Calculated properties

At the r²SCAN level, ceria (CeO2) in Fm-3m (+2.25% biaxial strain in the (001) plane) shows a volume of 13.8 Å³/atom. When unstrained CeO2 (Fm-3m) is measured, the volume is 13.19 Å³/atom (295 K, diffraction). According to r²SCAN+U, Cs₂LaCl₆ in Fm3̄m has a volume of 34.5 Å³/atom. At the MACE-MPA-0 (machine-learned potential) level, Hf₂ZrGeSi₂N₈ in C2 shows a volume of 12.3 Å³/atom. According to r²SCANh, BaHf(BO3)2 in R-3m has a volume of 12.9 Å³/atom. In the lab, BaHf(BO3)2 (R3c) shows a volume of 13.00 Å³/atom (295 K, diffraction). At the r²SCAN level, PrPdSb in F-43m shows a volume of 25.8 Å³/atom. At the r²SCAN level, Y₂Co₁₅Cu₂ in C2/m shows a volume of 12.7 Å³/atom. At the r²SCAN level, tin tungstate in Pnna shows a volume of 13.8 Å³/atom. In experiments on it, the volume is 13.65 Å³/atom (diffraction). According to HSE, rutile chromium dioxide has a volume of 9.3 Å³/atom. As measured, it has a volume of 9.50 Å³/atom (diffraction). At the GGA-PBEsol level, NiAs-type PtSn in P63/mmc shows a volume of 20.0 Å³/atom. When it is measured, the volume is 19.81 Å³/atom (diffraction). According to GGA-PBE, Ta₂RuB₂ in P4/mbm has a volume of 11.9 Å³/atom. At the PET-MAD-S 1.6 (machine-learned potential) level, kesterite Ag₂ZnGeS₄ shows a volume of 21.5 Å³/atom. At the r²SCAN+rVV10 level, Ti₂TaCu₂ in I4/mmm shows a volume of 14.8 Å³/atom. At the PET-OMAD-S (machine-learned potential) level, Li₄Hf₂TaV in Pmm2 (periodic 1/1 multilayer) shows a volume of 17.8 Å³/atom. According to PET-OMat-S (machine-learned potential), BaS3 in P-421m (-2% biaxial strain in the (110) plane) has a volume of 25.0 Å³/atom. Measurements on unstrained BaS3 (P21212) find a volume of 24.16 Å³/atom (diffraction). According to GFN1-xTB (tight binding), B1 titanium carbide has a volume of 9.8 Å³/atom. Measurements on it find a volume of 10.13 Å³/atom (diffraction). At the r²SCAN+rVV10 level, WPo3O9 in R-3 shows a volume of 13.6 Å³/atom. At the HSE level, SrGaSnH in P3m1 shows a volume of 22.1 Å³/atom. When it is measured, the volume is 22.59 Å³/atom (diffraction). At the r²SCAN level, CaGaSi in P6̄m2 shows a volume of 21.4 Å³/atom. At the SevenNet-0 (machine-learned potential) level, Na2TaNbSe6 in R3 shows a volume of 25.8 Å³/atom. At the r²SCAN+SOC level, Nb2ZrCN2 in P3m1 shows a volume of 11.4 Å³/atom. At the r²SCAN+rVV10 level, TaVI₆ in P3̄1m shows a volume of 35.7 Å³/atom. According to r²SCAN, Ni4SiP in P-6 has a volume of 10.9 Å³/atom. According to LAK, LaB6 in Pm-3m has a volume of 10.4 Å³/atom. Experiment gives it a volume of 10.26 Å³/atom (diffraction). According to r²SCAN, Ta3SnH2 in R32 has a volume of 13.2 Å³/atom. According to r²SCAN, CsIrGe in P6₃/mmc has a volume of 29.8 Å³/atom. At the GGA-PBE level, RbBiF4 in P4/mmm shows a volume of 18.2 Å³/atom. According to GGA-PBEsol, Cs₂Ni₃P₂Cl₂ in Fmm2 (2 GPa) has a volume of 22.3 Å³/atom. At the r²SCAN level, NdThAl4 in P6/mmm shows a volume of 23.7 Å³/atom. At the r²SCAN level, SnSiO₄ in I4̄ shows a volume of 17.9 Å³/atom. At the r²SCAN level, NaHgPO₄ in Cmcm shows a volume of 12.9 Å³/atom. At the r²SCANh level, BeClF in Cc shows a volume of 18.0 Å³/atom. According to r²SCAN, Zr5Pd3H in P63/mcm has a volume of 17.8 Å³/atom.